Computed values

amorphous Zn50Ge30In20 oxide | r2SCAN+rVV10 (remark: a learned potential made the glass) | density 5.35 g/cm³
Cu(NO3)2 (I41/a) | r2SCAN+U+rVV10 | volume 13.2 Å³/atom [experiment: Cu(NO3)2 (Pmn21): volume 12.92 Å³/atom (diffraction)]
tetragonal Fe$_2$Ni$_5$Al (I4/mmm, tetragonal) | r2SCAN | mean Bader charge (Fe) 0.34 e | mean Bader charge (Ni) -0.54 e | mean Bader charge (Al) 2.01 e
Hf3Pt2Ag3 (P-62m) | MACE-MPA-0 (machine-learned potential) | formation energy -0.55 eV/atom